{"formula": "tetragonal LaVO4", "xc": "DD-r2SCANH with spin-orbit coupling", "calculated band gap [eV]": 5.65, "experimental value": "LaVO4 (monoclinic monazite, P21/c): band gap 3.4 eV (powder, 300 K, diffuse reflectance)"}
{"formula": "NaZn2AlSe4", "sg": "I-42m", "xc": "HSE06 hybrid DFT", "calculated band gap [eV]": 2.71}
{"formula": "BaAu2TiTe4", "sg": "I222", "xc": "r2SCAN meta-GGA", "calculated band gap [eV]": 0.78}
{"formula": "MgBH5", "sg": "C2/c", "xc": "B3PW91", "calculated band gap [eV]": 6.01}
{"formula": "Rb2AsGeH", "sg": "P2_1/m", "xc": "HSE12", "calculated band gap [eV]": 1.10}
{"formula": "SnO1.958Te0.042", "sg": "P4_2/mnm", "case": "random alloy", "xc": "HSE06 hybrid DFT", "calculated band gap [eV]": 1.14}
{"formula": "InSbO2F4", "sg": "P21/c", "xc": "HSE06 hybrid DFT", "calculated band gap [eV]": 3.57}
{"formula": "Bi12Se19", "sg": "C2/m", "xc": "r2SCAN+rVV10", "remark": "without spin-orbit coupling", "calculated band gap [eV]": 0.61}
{"formula": "Na2Ti3O7", "sg": "P21/m", "xc": "optB88-vdW", "calculated band gap [eV]": 3.09, "experimental value": "optical gap 3.7 eV (pristine, undoped, UV-vis diffuse reflectance)"}
{"formula": "OsPtBeSi", "sg": "P2_1", "xc": "r2SCAN meta-GGA", "calculated band gap [eV]": 0.00}
{"formula": "V2Sn", "sg": "I4/mmm", "xc": "r2SCAN meta-GGA", "calculated band gap [eV]": 0.00}
{"formula": "beta-PtO2", "sg": "Pnnm", "case": "-1.5% uniaxial strain along [001]", "xc": "AM05", "calculated band gap [eV]": 0.57, "experimental value": "PtO2 (P-3m1): band gap 1.8 eV (nanostructure, quoted from Jin et al.)"}